First-principles data

formula & space group & system & method & remark & result & experiment \\
\hline
Cu4Se4Ti & I-42m & - & PBEsol & - & bulk modulus B0 76 GPa & - \\
AlBa2Ir & R3m & - & r2SCAN+rVV10 & - & computed Eg (monolayer) 0.00 eV & - \\
Cr2O8P2Zn & C2/c & - & r2SCAN+U & - & computed smallest direct gap 2.01 eV & - \\
monoclinic HfO2 & P2_1/c & complex of Sc on the Hf site and Zr on the Hf site & PBE0 & - & (+1/0) donor level above the valence band 0.65 eV; (0/−1) acceptor level above the valence band 0.92 eV & - \\
O12Ru2Y5 & C2/m & neutral O vacancy, Wyckoff 4i, x = -0.0, y = 0, z = 0.31, oxygen-rich growth & r2SCAN & - & defect formation enthalpy ΔHf 3.7 eV & - \\
Bi2O2(SO4) & C2/c & holes & HSE06+SOC & - & thermopower S with 1e+18 carriers/cm³ at 600 K 693 μV K⁻¹; thermopower S with 1e+19 carriers/cm³ at 600 K 494 μV K⁻¹; thermopower S with 1e+20 carriers/cm³ at 600 K 298 μV K⁻¹; thermopower S with 1e+21 carriers/cm³ at 600 K 115 μV K⁻¹ & - \\
CoNi4Ru & C2/m & - & r2SCAN & - & electric field gradient Vzz at Co 2.67 ×10²¹ V/m²; electric field gradient asymmetry η at the cobalt nucleus 0.41; magnitude of the Co quadrupole coupling constant 27.1 MHz; max. NQR freq. (Co) 5.71 MHz; electric field gradient Vzz at Ru -0.50 ×10²¹ V/m²; electric field gradient asymmetry η at the ruthenium nucleus 0.94 & - \\
Na4BaTi2Si10B2O30 & P-1 & - & r2SCAN+rVV10 & - & formation enthalpy -3.0 eV/atom & - \\
Al6Ga2Mn & P-62m & under uniaxial strain of -2% in the [0001] direction & BLYP & - & density of states within about 0.2 eV of the Fermi energy 0.297 states/eV per atom & - \\
Rh2RuTa & P4/mmm & - & r2SCAN & - & average interband ε₂ between 800 and 2500 nm 35 & - \\
CaGeLi2O4 & I-42m & - & r2SCAN & - & static dielectric constant 10 & - \\
AgAl2NiRu & I4mm & ε_biax = +0.75% in the (001) plane & PBEsol & - & density of states within about 0.2 eV of the Fermi energy 0.406 states/eV per atom; isotropically averaged Drude plasma energy 4.979 eV; basal-plane Drude plasma energy ħω_p 5.168 eV; free-carrier plasma energy in the c direction 4.579 eV; orientation-averaged ρλ product 11.69 10⁻¹⁶ Ω m²; basal-plane resistivity scaling figure of merit (ρ0λ) 10.39 10⁻¹⁶ Ω m² & - \\
Mn3O2Sb2Sr2 & I4/mmm & ferromagnetic order & PBEsol & - & net spin moment 0.9 μB per atom & - \\
Am2CrO4 & I4/mmm & - & r2SCAN+U & - & chromium 3d density of states at the Fermi energy per eV per chromium atom 0.005; americium 6d density of states at the Fermi energy per eV per americium atom 0.005; americium 5f density of states at the Fermi energy per eV per americium atom 0.43; oxygen 2p density of states at the Fermi energy per eV per oxygen atom 0.021 & - \\
Ga2GeTe & I-42d & N on Ge's site, in the growth that favours it most & r2SCAN+rVV10 with HSE06 band edges & - & defect formation energy at the valence band maximum (q = +1) 1.76 eV; defect formation energy at the valence band maximum (q = -1) 3.24 eV & - \\
AuIn6Bi2 & P2/m & - & r2SCAN+rVV10 & - & electric field gradient Vzz at Bi 17.9 ×10²¹ V/m²; electric field gradient asymmetry η at the bismuth nucleus 0.08; magnitude of the Bi quadrupole coupling constant 182 MHz; max. NQR freq. (Bi) 30.4 MHz & - \\
R-3m gallium germanium telluride (0001) on top of R-3m KYS2 (0001) & - & - & r2SCAN+rVV10 with HSE06 band edges & - & valence band offset ΔEv (positive if lower in KYS2) -0.36 eV; conduction band offset ΔEc (positive if lower in KYS2) -2.81 eV & - \\
C5H8S2 & P21/c & - & r2SCAN+D4 & - & volume 10 Å³/atom & volume 10.20 Å³/atom (173 K, diffraction) \\
AlC2Hf4Se & P-6m2 & - & r2SCAN & - & density of states within about 0.2 eV of the Fermi energy 0.178 states/eV per atom & - \\
Cl5Cs2LiSr & Cmc2_1 & - & r2SCAN+rVV10 & - & electron band mass 0.53 m0 & - \\
Ba2IrPt3Sn4 & P-4m2 & - & r2SCAN & - & volume-normalised absorption cross-section of a small spherical particle in water over 400–700 nm 28 μm²/μm³; volume-normalised absorption cross-section of a small spherical particle in water over 700–1350 nm 5.6 μm²/μm³ & - \\
CaPt4Si4Y & P4mm & - & r2SCAN & - & Drude plasma energy ħΩ_p 4.72 eV; vF,rms 5.90 ×10⁵ m/s; product of resistivity and mean free path 13.5 ×10⁻¹⁶ Ω m²; smallest principal plasma frequency 2.30 eV; Drude plasma energy (maximum over directions) 5.55 eV; resistivity × MFP along the best axis 9.75 ×10⁻¹⁶ Ω m² & - \\
ε-NTa & P-62m & neutral N vacancy, at the N-rich extreme & r2SCAN & - & defect formation enthalpy ΔHf 3.8 eV & - \\
InGaZnO4 & P2/m & Mg on Zn's site next to a vacancy of Zn, an ordered alloy & HSE06 & the host may rearrange around Mg_Zn–v_Zn(+1); a lower state of Mg_Zn–v_Zn(+1) may be missing; shallow levels aren't counted & highest stable charge state q_max 1 e & - \\